DFT results

Compound; Symmetry; Method; Atomic volume [Å^3/atom]; experiment
Ag2SrTe2; P-3m1, No. 164; mBEEF; 29.5; -
InVO4; F-43m; SevenNet-0 (machine-learned potential); 27.7; InVO4 (Cmcm): volume = 13.53 Å³/atom (diffraction)
2H delafossite InCuO2; -; r2SCAN; 13.7; InCuO2 (R-3m): volume = 13.60 Å³/atom (diffraction)
ZrVSbO7; P21/m; r2SCAN+rVV10; 14.6; -